DFT results

* YCuS₂ (R-3m, rhombohedral): r²SCAN+rVV10 atomic volume 25 Å^3/atom [lab value: YCuS2 (Pnma): volume = 21.06 Å³/atom (diffraction)]
* EuCuP₂O₇ (P-1, triclinic): r²SCAN+U atomic volume 12 Å^3/atom
* Mg14ZrAl (P-6m2): DFT-r2SCAN atomic volume 22 Å^3/atom
* Hf3Te2 (I4/mmm), +1.5% biaxial strain in the (001) plane: optB88-vdW atomic volume 26 Å^3/atom
* Sc₉Ga₃O₂ (P-3m1, trigonal): DFT-r2SCAN atomic volume 18 Å^3/atom
* ordered GeTe₀.₇₅S₀.₂₅ (R3m, rhombohedral): vdW-DF-cx atomic volume 26 Å^3/atom
* LaAgMo₂O₈ (I-4, tetragonal), at 20 gigapascals: DFT-r2SCAN atomic volume 12 Å^3/atom
* TiN (P6₃/mmc, hexagonal), P63/mmc starting geometry: GFN1-xTB (tight binding) (remark: doubtful: it relaxed to a cell whose proportions differ from the given one's by over 8%) atomic volume 10 Å^3/atom [lab value: TiN (Fm-3m): volume = 9.49 Å³/atom (diffraction)]